DFT results

## wurtzite ZnO (P63mc)
PBEsol on HSE06 bands + spin-orbit coupling results
orientation-averaged electron mobility at room temperature: 313.4 cm²/(V s)
basal-plane electron mobility at room temperature: 337.4 cm²/(V s)
c-axis electron mobility μn (300 K): 265.4 cm²/(V s)
experiment: electron mobility = 200 cm²/(V s) (adamantine, 300 K, Hall mobility), electron mobility = 150 cm²/(V s) (in the basal plane), electron mobility = 170 cm²/(V s) (wurtzite, single crystal, along c, 300 K, Hall mobility)

## CrVO3F (Amm2), double counting: following, kelvin: 600
PBEsol+DMFT at 600 K results
share of the density of states projected onto magnetic ions at the poorer gap edge in dynamical mean-field theory (0 if there is no gap or a wide band sets it): 78 %

## SnCaN2 (R-3m)
r²SCAN results
theoretical density: 5.94 g cm⁻³
decomposition energy (negative if stable): -85 meV per atom
E_coh per atom: 4.33 eV atom⁻¹

## CaICl (Pmn21)
HSE results
theoretical Eg: 4.99 eV

## H3SBr (R3m)
rev-vdW-DF2 results
average volume per atom: 15.2 A^3/atom

## Ti3N3ICl2 (Pmmm)
optB86b-vdW results
theoretical density: 4.00 g cm⁻³
DOS at the Fermi level: 0.175 per eV per atom

## glaserite-type V2LuK3O8
HSE results
theoretical minimum direct energy gap: 5.11 eV

## Li7Zn (P-6m2)
GGA-PBEsol results
compression modulus: 19 GPa

## Li3As (P63/mmc)
GGA-PBEsol results
remark: without LO-TO splitting
highest phonon wavenumber at q = 0 (without LO–TO splitting): 464 cm^-1

## ZrPb2GeO6 (Amm2)
revPBE results
theoretical minimum vertical band gap: 2.153 eV

## Ta2CdBi2O9 (I4/mmm)
r²SCAN results
theoretical density: 9.28 g cm⁻³
decomposition energy (negative if stable): 87 meV per atom
E_coh per atom: 5.55 eV atom⁻¹

## Rh2ThSi2 (I4/mmm)
phonons alone in r2SCAN, at 300 K results
r2SCAN electron mean free path at room temperature: 7.9 nm

## ZrSSe (P-3m1), two-dimensional crystal, 2 layers
rev-vdW-DF2 results
cleavage energy Ecl: 0.33 J m⁻²

## CaF2 (Fm-3m), at 16 GPa
GGA-PBE results
shear modulus (VRH average): 50.14 GPa
Hill-averaged Young's modulus: 134.9 GPa
elastic tensor component C11: 233.1 GPa
elastic tensor component C12: 101.7 GPa
elastic tensor component C44: 41.79 GPa
experiment: CaF2 (Fm-3m): C12 = 44.5 GPa (at room temperature, on a single crystal); CaF2 (Fm-3m) at ambient pressure: Young's modulus = 96.5 GPa (single crystal), C44 = 33.9 GPa (293 K); CaF2 (fluorite, Fm-3m) at ambient pressure: shear modulus = 42.5 GPa, C11 = 165 GPa (single crystal, 298 K)

## Ir4BaKSb4 (Cmmm)
r2SCAN+rVV10 results
formation energy: -0.44 eV atom⁻¹

## KNO3 (I4cm)
GGA-PBE results
theoretical density: 2.20 g cm⁻³
decomposition energy (negative if stable): 25 meV per atom
E_coh per atom: 4.09 eV atom⁻¹
experiment: KNO3 (Pnma): density = 2.1 g/cm³ (298 K), cohesive energy = 1804.1 kJ/mol (298 K)

## Ir2Zr (Fd-3m)
GGA-PBE results
compression modulus: 248 GPa

## Al3P2Sb (P3m1)
PET-OMAD-S (machine-learned potential) results
elastic tensor component C44: 30.79 GPa
Hill-averaged Poisson ratio: 0.295
Vickers hardness (empirical model): 4.942 GPa
polycrystalline P-wave velocity: 5.949 km s⁻¹
vt (polycrystal): 3.207 km s⁻¹
elastic-constant Debye temperature TD: 374.7 K

## Bi2NaRb (P4/mmm)
r2SCAN+rVV10 results
ωp,mid/ωp,max (principal values): 1

## Ta2HfC2 (R-3m)
phonons alone in r2SCAN, at 300 K results
r2SCAN electron mean free path at room temperature: 16.7 nm

## Mg2MnPt3 (P4/mmm)
r²SCAN results
largest local moment: 4.09 μ_B
magnetic polarization J: 0.00 T
abs(P(EF)): 0.0 %
energy change from FM to the most stable non-FM ordering: -99 meV per magnetic atom

## Zn2SSe (P-4m2), +4.5% biaxial strain in the (001) plane
r2SCAN+D3(BJ) results
theoretical Eg: 1.97 eV

## YPt5 (P6/mmm)
GGA-PBEsol results
theoretical density: 16.62 g cm⁻³
⟨dNN⟩: 2.720 Å
lattice parameter a: 5.277 Å
cell length c: 4.410 Å
average distance from the Y site to its 18 nearest neighbors: 3.308 Å

## BiAuO2 (C2/c)
r2SCAN+D4 results
average volume per atom: 18.6 A^3/atom